First-principles data

| Compound | Symmetry | Case | Theory | Remark | Result | lab value |
|---|---|---|---|---|---|---|
| Co2 Hf3 Pt2 Si5 | Pmm2, orthorhombic | - | SevenNet-0 (machine-learned potential) | - | volume 16.6 Å³ per atom | - |
| I4/mmm Ba2SnO4(001) on Fddd SrN6(001), fit 2 | - | - | r²SCAN+rVV10 | - | work of separation 0.295 J/m²; shortest distance across 2.55 Å; interface dipole -1.30 eV | - |
| Pt2 Sc1 Zr3 | Pmc21, orthorhombic | - | DFT (r2SCAN) | - | reflectance (450 nm) 46 %; reflectance (550 nm) 47 %; reflectance (633 nm) 50 %; reflectance (650 nm) 51 % | - |
| Cr1 Hf2 Na2 Te6 | C2/m, monoclinic | - | r²SCAN+rVV10 | - | mean Bader charge (Na) 0.85 e; mean Bader charge (Cr) 1.00 e; mean Bader charge (Hf) 1.86 e; mean Bader charge (Te) -1.07 e | - |
| Bi3 Sb1 Te6 | R-3m, rhombohedral | interstitial H (H_i) | hybrid DFT (HSE06) | further charges may be stable | transition level above valence band (+1/-1) 0.66 eV | - |
| Ca1 O4 V2 | Fddd, orthorhombic | - | r²SCAN+U | - | electron mass (along b) 3.1 m_e; electron mass (along a) 3.4 m_e; electron mass (along c) 13 m_e | - |
| O7 Pb3 Ti2 | Cmc21, orthorhombic | - | hybrid DFT (HSE06) | - | computed band gap 3.45 eV | - |
| thortveitite-type manganese pyrovanadate | - | - | r²SCAN+U | - | site moments (Mn) 4.14 μB; site moments (V) 0.20 μB | Mn2V2O7 (alpha, triclinic, P-1): ordered moment = 5.19 μB (single crystal, for Mn, 4 K, single-crystal neutron diffraction refinement) |
| Al3 As1 In2 P4 | R3m, rhombohedral | - | DFT (r2SCAN) | - | volume 23.0 Å³ per atom | - |
| Cd2 Hg1 Te3 | Cc, monoclinic | - | r²SCAN shifted to the HSE06 gap+SOC | - | computed onset above band gap 0.00 eV; onset of direct absorption at 10 per μm 1.91 eV; direct absorption at 589 nm 5.6 per μm; efficiency of an ideal solar cell 0.5 μm thick by direct absorption 20.8 % | - |
| non-crystalline B2O3-Al2O3-Y2O3 (32 mol% Al2O3 and 23 mol% Y2O3, balance B2O3) | - | - | r²SCAN+rVV10 | a learned potential made the glass | electronic dielectric constant 2.83; static dielectric constant 8.57 | - |
| Fe1 Pt3 Ti1 | C2/c, monoclinic | - | DFT (r2SCAN) | - | states at Fermi level with spin-orbit coupling 0.67 per eV per atom; cohesive energy with spin-orbit coupling 5.60 eV/atom | - |
| C13H20O4 | C2, monoclinic | - | r²SCAN+SOC | - | r2SCAN gap with the coupling 5.26 eV | - |
| hafnium disilicide/germanium (100) stack | - | - | r²SCAN with HSE06 band edges | - | electron barrier 0.46 eV; hole barrier 0.19 eV | - |
| Mg1 Sc1 Y3 | C2/m, monoclinic | - | DFT (r2SCAN) | - | states at the Fermi level 0.72 per eV per atom | - |
| Ba1 Co1 La2 O12 Sr1 Te2 | R3, rhombohedral | - | DFT (r2SCAN) | - | formation energy -2.42 eV per atom | - |